thallium(I) perrhenate (space group Pnma) | hybrid DFT (HSE06) | calculated bandgap: 4.69 eV
SnSTe, isolated sheet, cell parameters taken from MoSTe | DFT (PBE) | density of electronic states g(E) within roughly 0.2 eV on either side of the Fermi level: 0.930 states/eV per atom
bismuth trichloride (space group Cmcm) | optB86b-vdW | D_calc: 5.19 g/cm^3; vs measured: BiCl3 (Pna21): density = 4.75 g/cm³ (printed as specific gravity)
TcK₂OF₄ (space group P4/mmm) | hybrid DFT (HSE06) | largest atom-resolved magnetic moment: 1.54 μ_B | magnetization: 0.00 T | energy by which FM order is favored over the best competing order: -315 meV per magnetic atom
CrVO3F (space group Amm2) | r2SCAN+U | D_calc: 4.56 g/cm^3 | energy relative to competing phases: -2 meV atom⁻¹
Ti2O3(OH)2·2H2O (space group Pmn21) | DFT (r2SCAN) | D_calc: 2.66 g/cm^3 | energy relative to competing phases: 38 meV atom⁻¹ | cohesive energy: 4.80 eV atom⁻¹
Au₃Fe₃O₈ (space group R32), -2% biaxial strain parallel to (0001) | CHGNet 0.3.0 (machine-learned potential) | cell volume per atom: 13.1 Å³ per atom
antifluorite sodium selenide, under 1 GPa | DFT (PBEsol) | VRH Poisson's ratio: 0.276 | longitudinal sound velocity v_l (polycrystalline): 4.273 km s⁻¹ | shear sound speed (polycrystalline): 2.377 km s⁻¹ | Debye temperature (elastic): 270.2 K
WSTe, isolated sheet, 180°-twisted bilayer with S in the hollow position | hybrid DFT (HSE06) | calculated bandgap: 0.48 eV
AlY₃N₄ (space group P3m1) | DFT (PBEsol) | cell volume per atom: 15.9 Å³ per atom
LuLiO₂ (space group R-3m) | r2SCAN+rVV10 | D_calc: 7.83 g/cm^3 | energy relative to competing phases: 72 meV atom⁻¹ | cohesive energy: 6.13 eV atom⁻¹
Ca2YNbO6 (space group P21/c) | DFT (PBE) | cell volume per atom: 13.3 Å³ per atom
zinc-blende gallium(III) phosphide | DFT (PBEsol) | maximum zone-centre phonon frequency ω_max of the modelled cell: 359.5 cm^-1
Pb₂Si (space group Fm-3m) | PET-OMAD-S (machine-learned potential) (remark: without LO-TO splitting) | highest Γ-point phonon frequency: 156 cm^-1
hafnium silicon telluride (space group P4/nmm) | r2SCAN+rVV10 | cell volume per atom: 22.1 Å³ per atom; vs measured: volume = 21.84 Å³/atom (diffraction)
ScRbO₂ (space group P6₃/mmc) | DFT (r2SCAN) | D_calc: 4.61 g/cm^3 | cohesive energy: 5.55 eV atom⁻¹